Computed values

compound	space group	system	method	remark	result	experiment
CaDyZn17	R3m, No. 160	-	r²SCAN	-	density 7.37 g/cm³; energy above competing phases 8 meV/atom; states at Fermi level 0.23 per eV per atom	-
Mn3Cr(PO4)6	R3, No. 146	-	HSE	-	sizes of the largest moments within atomic spheres (Mn) 2.61 μB; sizes of the largest moments within atomic spheres (Cr) 0.62 μB	-
Hf3Ru2Pt	P4/mmm, No. 123	-	r²SCAN	-	volume 17.3 Å³/atom	-
Ca4InSn3	Pmm2, No. 25	-	r²SCAN	-	interband ε2 (0.5 eV) 7.1; interband ε2 (0.75 eV) 6.8; interband ε2 (1 eV) 7.9; interband ε2 (1.25 eV) 9.0; interband ε2 (1.5 eV) 13; interband ε2 (2 eV) 14	-
a-Si65N11O10H14 (at.%, ρ = 2.040 g/cm³)	-	-	r²SCAN with HSE06's shift	a learned potential made the glass; this method failed a lab check: refractive index	refractive index at 633 nm 3.172	-
Pm-3m Ba3SnO(110) on P63/mmc Sm(0001)	-	-	r²SCAN+rVV10	-	work of separation 0.811 J/m²; shortest distance across 3.23 Å; contact potential -1.55 eV	-
WS2	P-6m2, No. 187	-	r²SCAN+rVV10 shifted to the HSE06 gap	-	refractive index at long wavelengths 3.24; electronic permittivity 10.5; refractive index at 589 nm 3.78; birefringence at long wavelengths 0.715; birefringence at 589 nm 1.246; onset of direct absorption at 1 per μm 2.27 eV	WS2 (3R, R3m): electronic permittivity = 19 (in the basal plane, 298 K, derived from reflectance at 0.83 um); WS2 (P63/mmc): size of the birefringence = 1.31 (roughly, optically negative, for light of 1,550 nm, by spectroscopic ellipsometry, on exfoliated multilayer flakes); WS2 (layered, uniaxial, P63/mmc): refractive index = 2.44 (at 1550 nm, along c, spectroscopic ellipsometry)
Ba3MoO6	P21/c, No. 14	-	r²SCAN	-	electronic permittivity 4.46; ionic permittivity 29.3; refractive index 2.11; birefringence 0.023; reflectance below the gap 0.128; electronic polarisability 21.6 Å³ per formula unit	-
KNa2P	Fm-3m, No. 225	-	HSE	-	lowest optical phonon at the zone centre (negative if imaginary) 130.5 cm⁻¹	-
CaAg2F8	P4/mcc, No. 124	-	r²SCAN	-	formation energy -2.04 eV/atom	-
Rb2Cr2GeSe6	C2/m, No. 12	-	r²SCAN+rVV10	-	electron density of states mass 3.0 m_e; effective density of conduction states at 300 K 1.3e+20 per cm³; distance to the next conduction band of its spin 0.10 eV; hole mass 0.93 m_e; hole density of states mass 1.9 m_e; effective density of valence states at 300 K 6.6e+19 per cm³	-
Y2ZrIr3	P4/mmm	+2% biaxial strain in the (001) plane, other dimensions held	DFT-LDA	doubtful	density of states within about 0.2 eV of the Fermi level 0.607 states/eV per atom	-
WFeSi(013)	Pnma, No. 62	-	r²SCAN	-	work function 4.66 eV	-
Ti3Mn4FeCo4Ge4	R3m, No. 160	-	r²SCAN	-	density 8.13 g/cm³; energy above competing phases 163 meV/atom; cohesive energy 4.40 eV/atom; states at Fermi level 0.37 per eV per atom	-
Sc4C2As	Cmcm, No. 63	-	r²SCAN	-	mean Bader basin volume (Sc) 11.1 Å³; mean Bader basin volume (C) 18.9 Å³; mean Bader basin volume (As) 29.8 Å³	-
Cd3Hg2Zn3S8	P3m1, No. 156	-	HSE	-	lowest optical phonon at the zone centre (negative if imaginary) 19.29 cm⁻¹	-